With r2SCAN+rVV10, we obtain for amorphous Si₀.₅Y₀.₂₉La₀.₂₁O₁.₇₅ (remark: a learned potential made the glass) a mass density of 4.255 g/cm³, a Young's modulus E of 88.941 GPa, an average cation CN of 5.440, a bond length averaged over all bonds of 2.120 angstrom and an energy of formation ΔEf of -3.441 eV per atom.

With r2SCAN, we obtain for CH₅NTeZn (#61) a r2SCAN band gap without spin-orbit coupling of 3.37 eV.

Calculations on Au₆GaGe (#2) with r2SCAN yield an imaginary part of the dielectric constant due to interband transitions at 0.5 eV of 71, an imaginary part of the dielectric constant due to interband transitions at 0.75 eV of 59, an imaginary part of the dielectric constant due to interband transitions at 1 eV of 38, an imaginary part of the dielectric constant due to interband transitions at 1.25 eV of 31, an imaginary part of the dielectric constant due to interband transitions at 1.5 eV of 33 and an imaginary part of the dielectric constant due to interband transitions at 2 eV of 22.

Calculations on Al₅As₃P₂ (#160) with PBEsol yield a cell volume per atom of 21.9 Å³ per atom.

Calculations on BiAlO₃ (#140) with r2SCAN yield an E_hull of 93 meV atom⁻¹, a cohesion energy of 5.10 eV per atom, a ρ of 8.81 g/cm³ and a formation enthalpy with spin-orbit coupling of -2.122 eV per atom. In experiments on BiAlO3 (perovskite, R3c), the density is 8.201 g/cm³ (from unit-cell volume).

Calculations on SrSnN₂ (#122) (lattice parameters set to CaSnN₂ values) with r2SCAN (remark: without LO-TO splitting) yield a maximum zone-center phonon frequency (no LO-TO splitting) of 751 1/cm.

Calculations on Sr₆N₃BrF₂ (#164) with r2SCAN + spin-orbit coupling yield a magnitude of the valence-band spin splitting of 0.00 meV, a spin-splitting coefficient αVB of 0.00 eV Å, a conduction-band spin splitting of 0.00 meV and a spin-splitting strength α in the conduction band of 0.00 eV Å.

With r2SCAN with HSE06 band edges, we obtain for a Nd_Sr center in SrMgSbF (#129) (optimal growth conditions for forming the defect) (remark: further charges may be stable) a formation energy with the Fermi level at midgap of 0.44 eV.

Calculations on Rb₂NiPd₂O₆ (#12) with r2SCAN+U yield a formation energy of -1.10 eV per atom.

Calculations on K₃Ti(O₂)₂F₃ (#63) with r2SCAN + spin-orbit coupling yield a magnitude of the valence-band spin splitting of 0.00 meV, a spin-splitting coefficient αVB of 0.00 eV Å, a conduction-band spin splitting of 0.00 meV and a spin-splitting strength α in the conduction band of 0.00 eV Å.

With r2SCAN, we obtain for Ta6Ni16Si7 (Fm-3m) a real dielectric function ε1(633 nm) of 6.3 and an imaginary relative permittivity (2nk) at 633 nm of 29.

With r2SCAN+U, we obtain for NiFe(PO4)2 (R3) a hole eff. mass (ab plane) of 12 m0.

Calculations on Bi₆MoO₁₂ (#148) with r2SCAN yield a bulk/shear modulus ratio of 2.49, a longitudinal elastic wave velocity (vl) of 3.47 km/s, a transverse sound velocity of 1.77 km/s, a Debye velocity of 1.99 km/s, a Debye temperature of 238 K and a minimum lattice contribution to the thermal conductivity of 0.63 W/m-K.

Calculations on La₂PdZnSb₂O₂ (#115) with LAK (remark: doubtful: it includes the strain energy of another functional's geometry) yield a formation energy of -1.96 eV per atom.

Calculations on Ga₄SnSe₇ (#31) with r2SCAN+rVV10 yield an E_hull of 19 meV atom⁻¹, a cohesion energy of 3.52 eV per atom, a ρ of 4.98 g/cm³ and a formation enthalpy with spin-orbit coupling of -0.642 eV per atom. In experiments on Ga4SnSe7 (orthorhombic), the density is 5.08 g/cm³.

Calculations on SrZnCr₂O₈ (#148) with HSE06 yield a calculated band gap of 4.05 eV.

With r2SCAN, we obtain for K₃Tl₂PtO₆ (#12) a D(EF) with spin-orbit interaction of 0.32 per eV per atom.

With r2SCAN with HSE06 band edges, we obtain for a Cl_O center in Mg₅(BO₃)₃F (#62) (8d: 0.01, 0.14, 0.81) a full width at half maximum of the emission band at 300 K for hole capture at charge -1 of 1.13 eV.

Calculations on U₂Pd₂Sn (#127) with r2SCAN yield a calculated band gap of 0.00 eV. In experiments on U2Pd2Sn (P4/mbm), the band gap is 0 eV (a metal, no gap).

With r2SCAN, we obtain for NbVO5 (Pnma) a cell volume per atom of 16.5 Å³ per atom.

With r2SCAN-L, we obtain for LiMgYAg (#216) (1/1 superlattice) a calculated band gap of 0.00 eV.

Calculations on ZnWN₂ (#160) with r2SCAN yield a cell volume per atom of 10.5 Å³ per atom.

Calculations on BaBe2N2 (I4/mcm) with r2SCAN yield a band gap pressure coefficient of 13.0 meV/GPa, a calculated V(dE_g/dV) of -1.27 eV, a calculated slope of the minimum direct gap vs. ln(V/V0) of -1.52 eV and a hydrostatic bulk modulus of 97.5 GPa.

With r2SCAN+rVV10, we obtain for the (101) tantalum(IV) telluride surface (#12) (top layer Te, then Te, Ta, Te and Ta) an E_surf of 0.46 J/m2.

With r2SCAN+U, we obtain for LiFePuO₆ (#102) a Bader partial charge averaged over Li sites of 0.91 e, a Bader partial charge averaged over Fe sites of 1.97 e, a Bader partial charge averaged over Pu sites of 2.79 e and a Bader partial charge averaged over O sites of -0.94 e.

With r2SCAN with HSE06 band edges, we obtain for a Ga_In center in Cu₂InGaS₄ (#82) (optimal growth conditions for forming the defect) a formation energy with the Fermi level at midgap of 0.06 eV.

Calculations on PrGa₆ (#125) with r2SCAN yield a formation energy of -0.39 eV per atom.

With r2SCAN+rVV10, we obtain for Ba₂Ag₄Bi₃Sb (#115) a density of electronic states at εF of 0.34 per eV per atom.

Calculations on Hf₄ZrRh₅ (#123) with r2SCAN yield an avg. Bader vol. (Hf) of 13.1 Å^3, an avg. Bader vol. (Zr) of 14.8 Å^3 and an avg. Bader vol. (Rh) of 21.3 Å^3.

With r2SCAN, we obtain for BaPbTeO₆ (#149) a formation energy of -1.65 eV per atom.

Calculations on Mo₃As (#223) (lattice parameters set to Nb₃As values) with PBEsol (remark: doubtful) yield a density of states N(E) averaged over approximately EF ± 0.2 eV of 0.793 states/eV per atom.

Calculations on La₂AgAl₃Ge₄ (#115) with r2SCAN yield a free-carrier plasma energy without interband screening of 5.04 eV, a minimum Drude plasma frequency over polarization directions of 1.82 eV, a lowest-energy plasmon of 13.93 eV, a negative of the ratio of the real to the imaginary part of the permittivity at 633 nm of 0.08, an absorptance averaged over the solar spectrum in the opaque limit of 36 % and a T_lum (film thickness 10 nm) of 17 %.